DFT results

crystal  space group  system  functional  remark  result  lab value
Cu2NiSnS4  C2  -  DFT (r2SCAN)  -  energy above the convex hull 18 meV per atom; cohesion energy 3.88 eV per atom; D(EF) 0.11 per eV per atom; bare electronic specific heat coefficient γ 2.00 mJ/(mol K²); ρ_calc 4.71 g cm⁻³; energy of formation including the spin-orbit interaction -0.434 eV per atom  -
Na3CrTi2S6  C2/m, monoclinic  -  DFT (r2SCAN)  -  energy above the convex hull 15 meV per atom; cohesion energy 4.29 eV per atom; D(EF) 0.31 per eV per atom; bare electronic specific heat coefficient γ 8.6 mJ/(mol K²); ρ_calc 3.12 g cm⁻³  -
AgZn6Ga5  Pmmm, orthorhombic  -  DFT (r2SCAN)  -  energy above the convex hull 90 meV per atom; cohesion energy 2.08 eV per atom; D(EF) 0.25 per eV per atom; bare electronic specific heat coefficient γ 7.2 mJ/(mol K²); ρ_calc 7.05 g cm⁻³  -
non-crystalline C0.69Si0.31 (2.896 g/cm3)  -  -  r2SCAN+rVV10  a learned potential made the glass  vibrational entropy at 300 K 1.028 k_B per atom; energy of zero-point motion 125 meV per atom  -
Ni2Sn3  P6_3/mmc, hexagonal  -  DFT (r2SCAN)  -  energy above the convex hull 8 meV per atom; cohesion energy 3.98 eV per atom; D(EF) 0.31 per eV per atom; bare electronic specific heat coefficient γ 3.70 mJ/(mol K²); ρ_calc 8.42 g cm⁻³; energy of formation including the spin-orbit interaction -0.157 eV per atom  -
BeCd2STe2  Cm, monoclinic  -  DFT (r2SCAN)  -  min. optical phonon freq. at Γ (imag. as negative) 46.14 cm^-1; orientation-averaged linear thermal expansion coefficient αL(300 K) 7.105 ppm/K; heat-capacity-weighted average of the mode Grüneisen parameters at 300 K 0.791; Cp(300 K) 137.94 J/(mol K); entropy at 298.15 K 222.54 J/(mol K)  -
Ag2CdSiTe2Se2  Fmm2, orthorhombic  -  r2SCAN+rVV10  -  constant-volume heat capacity at 50 K 92.8 J/(mol K); constant-volume heat capacity at 100 K 144.8 J/(mol K); constant-volume heat capacity at 200 K 179.2 J/(mol K); constant-volume heat capacity at 298 K 189.6 J/(mol K); constant-volume heat capacity at 600 K 196.8 J/(mol K); constant-volume heat capacity at 1000 K 198.4 J/(mol K)  -
lanthanum disilicide  P6/mmm, hexagonal  -  PBEsol with the coupling to phonons  -  linear specific heat coefficient 10.96 mJ/(mol K²)  LaSi2 (ThSi2 type, I41/amd): Sommerfeld coefficient 6 mJ/(mol K²) (polycrystal)
TiAlO3  R-3  +1% biaxial strain in the (0001) plane  PBEsol+DMFT  -  Sommerfeld coefficient 26.055 mJ/(mol K²)  -
Ti2(CN2)N2  P-3m1, trigonal  -  PET-MAD, harmonic, at constant volume, on a structure that the potential relaxed and DFT didn't  -  harmonic heat capacity at 298 K by a learned potential 114.8 J/(mol K)  -
SrLaIn  P3m1  -  DFT (r2SCAN)  -  energy above the convex hull 73 meV per atom; cohesion energy 3.14 eV per atom; D(EF) 0.20 per eV per atom; bare electronic specific heat coefficient γ 1.41 mJ/(mol K²); ρ_calc 5.33 g cm⁻³  -
Lu6RuO12  R-3, rhombohedral  -  DFT (r2SCAN)  -  energy above the convex hull 3 meV per atom; cohesion energy 6.75 eV per atom; D(EF) 0.49 per eV per atom; bare electronic specific heat coefficient γ 22.0 mJ/(mol K²); ρ_calc 9.31 g cm⁻³  -
Sc4RhCu2Zn  R-3m, rhombohedral  -  DFT (r2SCAN)  -  energy above the convex hull 2 meV per atom; cohesion energy 4.35 eV per atom; D(EF) 0.61 per eV per atom; bare electronic specific heat coefficient γ 11.52 mJ/(mol K²); ρ_calc 5.72 g cm⁻³  -
NaTmGeO4  Pnma  -  DFT (r2SCAN)  -  constant-volume heat capacity at 50 K 22.4 J/(mol K); constant-volume heat capacity at 100 K 61.6 J/(mol K); constant-volume heat capacity at 200 K 109.9 J/(mol K); constant-volume heat capacity at 298 K 134.4 J/(mol K); constant-volume heat capacity at 600 K 161.7 J/(mol K); constant-volume heat capacity at 1000 K 169.4 J/(mol K)  -
Sc3MnC4  Immm, orthorhombic  double counting: fixed, bands: pbesol, kelvin: 600  PBEsol+DMFT at 600 K with a fixed double counting  -  relative DMFT spectral weight of the magnetic ions at the poorer gap edge (taken as 0 for no gap or a gap set by a wide band) 0.00 %; electronic heat capacity coefficient by DMFT 29.6 mJ/(mol K²)  -
magnesium telluride (MgTe)  P6_3/mmc, hexagonal  element: Te  r2SCAN+rVV10, harmonic  -  edge wavenumber ratio ν_high/ν_low for the first gap in the r2SCAN lattice vibration spectrum (1 in the absence of a gap) 1.2; ZPVE (r²SCAN) 25.5 meV per atom; S_vib(298 K, r2SCAN) 77.0 J/(mol K); r2SCAN Te-projected mean phonon frequency ⟨ω⟩ 94 cm^-1; ⟨F⟩_Te (r²SCAN) 77 N/m; r2SCAN rms vibrational amplitude of Te per Cartesian direction at 0 K 0.04 Å  MgTe (hexagonal, P63mc): standard entropy 74.5 J/(mol K) (298 K)
Ba2Pd3PtSb4  P-4m2, tetragonal  -  DFT (r2SCAN)  -  energy above the convex hull 13 meV per atom; cohesion energy 4.09 eV per atom; D(EF) 0.51 per eV per atom; bare electronic specific heat coefficient γ 12.1 mJ/(mol K²); ρ_calc 8.64 g cm⁻³; energy of formation including the spin-orbit interaction -0.853 eV per atom  -
BaAg2SiSeS3  Cm, monoclinic  -  DFT (r2SCAN)  -  constant-volume heat capacity at 50 K 79.2 J/(mol K); constant-volume heat capacity at 100 K 127.2 J/(mol K); constant-volume heat capacity at 200 K 167.2 J/(mol K); constant-volume heat capacity at 298 K 182.4 J/(mol K); constant-volume heat capacity at 600 K 194.4 J/(mol K); constant-volume heat capacity at 1000 K 197.6 J/(mol K)  -
Hf2Ir5Si3  Cmc2_1, orthorhombic  -  DFT (r2SCAN)  -  energy above the convex hull 72 meV per atom; cohesion energy 7.15 eV per atom; D(EF) 0.31 per eV per atom; bare electronic specific heat coefficient γ 7.4 mJ/(mol K²); ρ_calc 15.57 g cm⁻³; energy of formation including the spin-orbit interaction -0.903 eV per atom  -
SrIrO3  C2/c  -  DFT (r2SCAN)  -  energy above the convex hull 57 meV per atom; cohesion energy 5.28 eV per atom; D(EF) 0.37 per eV per atom; bare electronic specific heat coefficient γ 4.35 mJ/(mol K²); ρ_calc 8.86 g cm⁻³; energy of formation including the spin-orbit interaction -1.821 eV per atom  SrIrO3 (Pnma): Sommerfeld coefficient 3 mJ/(mol K²)
MoSiO5  P4/n, tetragonal  -  PET-MAD, harmonic, on a structure that the potential relaxed and DFT didn't  -  upper-to-lower edge frequency ratio of the lowest phonon band gap (machine-learning potential, 1 if no gap) 1.09; zero-point energy from a machine-learned potential 85.3 meV per atom; vibrational entropy at 298 K by a learned potential 113.4 J/(mol K)  -
CsRbAgF4  Cmcm, orthorhombic  -  DFT (r2SCAN)  -  energy above the convex hull 13 meV per atom; cohesion energy 3.41 eV per atom; D(EF) 0.09 per eV per atom; bare electronic specific heat coefficient γ 1.54 mJ/(mol K²); ρ_calc 4.78 g cm⁻³  -
KBeSb  P6_3/mmc, hexagonal  -  DFT (PBEsol)  -  entropy at 298.15 K 100.98 J/(mol K)  -
Sc12Cu5Sn  Immm, orthorhombic  -  DFT (r2SCAN)  -  energy above the convex hull 27 meV per atom; cohesion energy 4.20 eV per atom; D(EF) 0.62 per eV per atom; bare electronic specific heat coefficient γ 26.3 mJ/(mol K²); ρ_calc 4.38 g cm⁻³; energy of formation including the spin-orbit interaction -0.256 eV per atom  -